Calculated properties

Calculations on Ba$_{2}$HgSb$_{2}$ [#36] with r2SCAN+rVV10 yield a volume of 37.4 Å³ per atom.

With r2SCAN+rVV10, we obtain for Ag$_{2}$ZnSeBr$_{2}$ [#36] a volume of 26.5 Å³ per atom.

Calculations on fcc LaH$_{3}$ with r2SCAN yield a volume of 10.8 Å³ per atom.

With r2SCAN, we obtain for MgZn$_{2}$O$_{3}$ [#44] a volume of 11.8 Å³ per atom.

With PET-OMat-S (machine-learned potential), we obtain for LuNi$_{2}$Si$_{2}$ [#139] (uniaxial [100] strain of +2%) a volume of 14.6 Å³ per atom.

With r2SCAN, we obtain for La3BiO3 [C2/m] a volume of 22.5 Å³ per atom.

With r2SCAN+D3(BJ)-ATM+SOC, we obtain for C$_{4}$H$_{5}$I$_{3}$O$_{3}$ [#2] (at a pressure of 6 GPa) a volume of 12.5 Å³ per atom.

Calculations on InS [#166] with r2SCAN+rVV10 yield a volume of 26.4 Å³ per atom. In the lab, InS (Pnnm) shows a volume of 23.29 Å³/atom (diffraction).

Calculations on CaIn$_{2}$Sn$_{2}$ [#63] with r2SCAN yield a volume of 26.5 Å³ per atom.

Calculations on ZrPd$_{5}$Au$_{6}$ [#65] with r2SCAN yield a volume of 16.6 Å³ per atom.

Calculations on CaGaPO [#156] with PBEsol yield a volume of 17.5 Å³ per atom.

Calculations on Y3Cu [P4/mmm] with r2SCAN yield a volume of 27.3 Å³ per atom.

With r2SCAN, we obtain for Li$_{2}$Zn$_{2}$AsP [#8] a volume of 15.8 Å³ per atom.

With HSE06, we obtain for Ga$_{6}$P$_{2}$As$_{3}$Sb [#8] a volume of 22.9 Å³ per atom.

Calculations on Zr$_{5}$Si$_{2}$Bi [#140] with r2SCAN yield a volume of 20.7 Å³ per atom.

Calculations on AgTe$_{3}$ [#139] with r2SCAN+rVV10 yield a volume of 28.3 Å³ per atom. Experiment gives AgTe3 (R3m) a volume of 28.44 Å³/atom (diffraction).

Calculations on Y$_{3}$Zr$_{2}$Sn$_{2}$Sb [#63] with r2SCAN yield a volume of 25.6 Å³ per atom.

Calculations on Ce4Mn4SiGe3 [I4mm] (at 20 GPa) with SG4 yield a volume of 15.9 Å³ per atom.

With r2SCAN, we obtain for ScCu$_{5}$ [#216] a volume of 13.2 Å³ per atom.

Calculations on ordered GaTe$_{0.5}$S$_{0.5}$ [#164] (uniaxial [1$\bar{1}$00] strain of +1.6%) with r2SCAN+D3(BJ) yield a volume of 26.0 Å³ per atom.

Calculations on MgZrN$_{2}$ [#141] with r2SCAN yield a volume of 11.4 Å³ per atom.

With r2SCAN, we obtain for Hf10AuSn7 [P-31m] a volume of 21.3 Å³ per atom.

With r2SCAN, we obtain for ordered CaIn$_{0.75}$Al$_{0.25}$ [#123] a volume of 27.6 Å³ per atom.

Calculations on LiHg$_{2}$Cl$_{5}$ [#1] with r2SCAN+rVV10 yield a volume of 24.6 Å³ per atom.